DFT results

Li₂CuCo₂O₆ in C2/m | r²SCAN+U | closest Cu–O contact distance: 1.85 angstrom | closest Co–O contact distance: 1.87 angstrom | closest Li–O contact distance: 2.07 angstrom
lutetium niobate (LuNbO₄) in P2/c, Mg substituting for Lu, at the allowed chemical potentials that minimize its formation energy | r²SCAN with HSE06 band edges (remark: further charges may be stable) | formation energy with the Fermi level at midgap: 0.68 eV
Ga₃AlN₄ in Pm, Ga interstitial | r²SCAN with HSE06 band edges (remark: further charges may be stable) | (3+/+) defect level above the top of the valence band: 2.12 eV | (3+/+) defect level below the bottom of the conduction band: 1.60 eV | (+/0) defect level above the top of the valence band: 3.68 eV | (+/0) defect level below the bottom of the conduction band: 0.04 eV
C17H12BrClN2O in P-1 | r²SCAN + SOC | r2SCAN band gap with spin-orbit coupling: 2.71 eV
Bi6MgO4(PO4)4 in P-1 | r²SCAN shifted to the HSE06 gap + SOC | refractive index for 589 nm light polarised at an angle of 33° to the a-axis: 2.08 | principal refractive index at 589 nm (49° from b): 2.13 | refractive index n for 589 nm light polarised at 18° to the c axis: 2.14
Y₂Pt₅Cu₅ in Pmmm | r2SCAN meta-GGA | resistivity–mean free path product along the worst axis: 19.3 ×10⁻¹⁶ Ω m²
SrLa₂Ru in P-3m1 | r2SCAN meta-GGA | net spin moment: 0.06 Bohr magnetons per atom
ScHfZrRh in P4mm | r2SCAN meta-GGA | spectral width of the hyperbolic regime: 0.00 eV | average interband contribution to Im(ε) in the 800–2500 nm range: 40
ZnS (001)/Na interface | r2SCAN meta-GGA | interfacial energy γ: -2.10 J m⁻²
NiFe₂Se₄ in C2/m | r2SCAN meta-GGA | elastic stiffness constant C44: 30.4 GPa | elastic stiffness constant C55: 25.6 GPa | elastic stiffness constant C66: 28.8 GPa | elastic stiffness constant C15: 10.1 GPa | elastic stiffness constant C25: 1.7 GPa | elastic stiffness constant C35: 7.3 GPa
chalcopyrite copper iron sulfide, (110) facet, CuFeS₂-terminated, with CuFeS₂ beneath | r2SCAN meta-GGA | surface energy σ: 0.67 J m⁻²
BaCaMgCl6 in P-31c | r²SCAN+rVV10 shifted to the HSE06 gap | ordinary refractive index at 589 nm: 1.69 | c-axis refractive index at 589 nm: 1.68
L12 ZrPt₃ in Pm-3m | r²SCAN+rVV10 | mean atomic volume: 16.1 Å3/atom; vs measured: volume = 15.88 Å³/atom (diffraction)
rutile tin dioxide in P4₂/mnm, Zn substituting for Sn neighboring In substituting for Sn | r2SCAN meta-GGA (remark: the host may rearrange around In_Sn–Zn_Sn(0); the host may rearrange around In_Sn–Zn_Sn(-1)) | (0/-) defect level above the top of the valence band: 0.38 eV
Fe5Si3 in Pbam | r2SCAN meta-GGA | E_form: -0.15 eV atom⁻¹; vs measured: Fe5Si3 (P63/mcm): formation enthalpy = -245 kJ/mol (298 K)
DyBi₂O₄I in P4/mmm, at 300 kelvin | r2SCAN meta-GGA | median mean free path Λ of thermal energy carriers: 19 nm | median group velocity of heat-carrying phonons: 1.9 km/s | median lifetime of heat-carrying phonons: 11 ps